Computed values

Crystal, Space group, Case, lab value, Theory, Remark, Calculated band gap [eV]
Sc2GeO5, C2/c, -, -, HSE06, -, 6.18
intermetallic RuAgCu2, No. 10, on the lattice of NiAgCu2, -, HSE06, -, 0.00
sodium strontium cerium bromide Na2SrCeBr8, No. 10, -, -, HSE06, -, 1.71
barium lanthanum oxide Ba3La4O9, No. 146, -, -, PBE0, -, 5.12
RbAu(N3)4, No. 15, -, -, HSE06, -, 2.65
intermetallic CoPd2Pt, No. 99, -, -, r2SCAN, -, 0.00
Mg2ZnS2Se, Cmc21, "(110) surface, 12.0 Å film", -, LDA, -, 2.86
intermetallic WPd7Pt, No. 44, -, -, mBEEF, -, 0.00
rubidium europium chromium oxide RbEuCr2O8, No. 12, -, -, HSE06, -, 3.35
In3As5O12, I-43m, -, -, HSE06, -, 3.84
indium hafnium oxide In2Hf2O7, No. 12, -, -, BLYP, -, 2.35
(1 0 0) CrB-type NbB surface, -, 6.6 Å film, "bulk NbB (Cmcm): band gap 0 eV (a metal, no gap)", r2SCAN+D3(BJ)-ATM, -, 0.00
Ni9Se8, Fm-3m, -, -, r2SCAN, -, 0.00
zinc indium gallium oxide Zn4InGaO7, No. 194, -1.2% biaxial strain in the (0001) plane, "Zn4InGaO7 (amorphous): optical gap 2.85 eV (298 K, nominal target composition, film Zn content differs, Tauc plot)", DD-r2SCANH, -, 3.77
YScIn2N4, P4/mmm, +3.6% biaxial strain in the (001) plane, -, revM11, doubtful, 5.14
Ca2PtSnO6, P21/c, -, -, r2SCAN, -, 1.62